First-principles data

[DD-r²SCANH with spin-orbit coupling] TaLaN3 [P2_1/c, No. 14]: calculated energy band gap = 1.34 eV
[HISS] Fe2PtCoNi4 [P4/mmm]: calculated energy band gap = 0.00 eV
[DFT-HSE06] Al2BaTe4 [P4/nbm, No. 125]: calculated energy band gap = 2.26 eV
[DFT-PBEsol] Sn3Ni2 [P-3m1, No. 164]: calculated energy band gap = 0.00 eV
[DFT-HSE06] NpUBr6 [C2/m, No. 12]: calculated energy band gap = 2.49 eV
[evGW0] AgAlSiTe4 [I-4]: calculated energy band gap = 2.33 eV
[DFT-HSE06] PuLaNBr3 [C2/m, No. 12]: calculated energy band gap = 2.31 eV
[DFT-HSE06] CaAl2SiSn [P3m1, No. 156], at the lattice parameters of SrAl2SiSn: calculated energy band gap = 0.00 eV
[HLE16] GaInP2 [Cm, No. 8]: calculated energy band gap = 1.46 eV [observed: GaInP2 (alloy, F-43m): band gap 1.9 eV (295 K)]
[r²SCAN+rVV10] Sn3Se4Te2 [P-3m1, No. 164]: calculated energy band gap = 0.00 eV
[DFT-r2SCAN] Ba2IrNiO6 [Fm-3m], +1% biaxial strain in the (001) plane: calculated energy band gap = 0.62 eV
[HLE16] SrSiAsP [I212121]: calculated energy band gap = 1.62 eV